| formula | space group | functional | atomic volume [Å³/atom] | lab value |
|---|---|---|---|---|
| monoclinic C₂H₆N₄Se₂ | P2₁/c | BEEF-vdW | 13.0 | - |
| Hg2SO4 | P2/c | rev-vdW-DF2 | 17.0 | volume = 16.59 Å³/atom (295 K, diffraction) |